triclinic Sc(SeO3)(OH) (space group P-1) by r2SCAN -> average volume per atom 13 Å3/atom
rhombohedral Li2MgC2O6 (space group R-3m) by r2SCAN -> average volume per atom 10 Å3/atom
rhombohedral Ti3Nb3Bi2 (space group R32) by r2SCAN -> average volume per atom 19 Å3/atom
monoclinic Ti4IrAl (space group C2/m) by r2SCAN -> average volume per atom 16 Å3/atom
AgRu2O4 (space group Pnma) by r2SCAN -> average volume per atom 11 Å3/atom
tetragonal Mg5Ni (space group P4/mmm) by HSE06 -> average volume per atom 20 Å3/atom
Ag4Au7Al (space group P-3m1) by r2SCAN -> average volume per atom 17 Å3/atom
orthorhombic La2Cu2Cd (space group Immm) by PET-OMat-S (machine-learned potential) -> average volume per atom 24 Å3/atom
trigonal SnBi4S7 (space group P-3m1), uniaxial [11-20] strain of -2.4% by rVV10 -> average volume per atom 26 Å3/atom
tetragonal In2GaTe2S (space group P4mm) by rev-vdW-DF2 -> average volume per atom 29 Å3/atom
KYCdTe3 (space group Cmcm) by r2SCAN+rVV10 -> average volume per atom 34 Å3/atom
BaMg2Se3 (space group Immm) by rMS-RPBEl -> average volume per atom 27 Å3/atom
hexagonal SnO2 (space group P6_222) by HSE06 -> average volume per atom 23 Å3/atom; vs observed: SnO2 (P42/mnm): volume = 11.92 Å³/atom (diffraction)
tetragonal ZrTiZn2Cu2In2 (space group P-4m2) by LDA -> average volume per atom 15 Å3/atom
orthorhombic TiNbCSi (space group Pmm2) by r2SCAN -> average volume per atom 14 Å3/atom
cubic Cr6PdPtN2 (space group Fm-3m) by revTPSS -> average volume per atom 11 Å3/atom
monoclinic FeCu2Co2Pt4 (space group Cm) by PET-OMat-S (machine-learned potential) -> average volume per atom 14 Å3/atom
cubic CaPb3 (space group Pm-3m) by r2SCAN -> average volume per atom 30 Å3/atom; vs observed: volume = 29.25 Å³/atom (diffraction)
Sc2Pd2Ag (space group C2/c) by r2SCAN -> average volume per atom 18 Å3/atom
Mn5Pd6Ge (space group C2/m) by r2SCAN -> average volume per atom 15 Å3/atom
Ru7Pd (space group Im-3m) by HSE06 -> average volume per atom 14 Å3/atom
monoclinic La4Sn2P (space group C2/m) by r2SCAN -> average volume per atom 32 Å3/atom
Ba2ZnO3 (space group Immm) by MACE-MPA-0 (machine-learned potential) -> average volume per atom 18 Å3/atom; vs observed: Ba2ZnO3 (C2/c): volume = 17.36 Å³/atom (diffraction)
trigonal GeSn2Se2Te (space group P3m1) by rev-vdW-DF2 -> average volume per atom 29 Å3/atom
orthorhombic Rh2Ge (space group Pnma) by r2SCAN -> average volume per atom 14 Å3/atom; vs observed: volume = 13.73 Å³/atom (diffraction)
hexagonal AlB5N5Sb (space group P-6m2) by rev-vdW-DF2 -> average volume per atom 14 Å3/atom
Y2NiN2 (space group I4/mmm) by r2SCAN -> average volume per atom 14 Å3/atom
hexagonal Mg5Au3 (space group P6_3/mcm) by r2SCAN -> average volume per atom 19 Å3/atom
La3Au2Sn4 (space group C2/m) by SevenNet-0 (machine-learned potential) -> average volume per atom 28 Å3/atom
trigonal PbGe2I6 (space group P-31m) by r2SCAN+rVV10 -> average volume per atom 38 Å3/atom
monoclinic RbPuO4 (space group P2_1/c) by r2SCAN+U -> average volume per atom 17 Å3/atom
RhNiAgIn3 (space group Amm2) by SevenNet-0 (machine-learned potential) -> average volume per atom 18 Å3/atom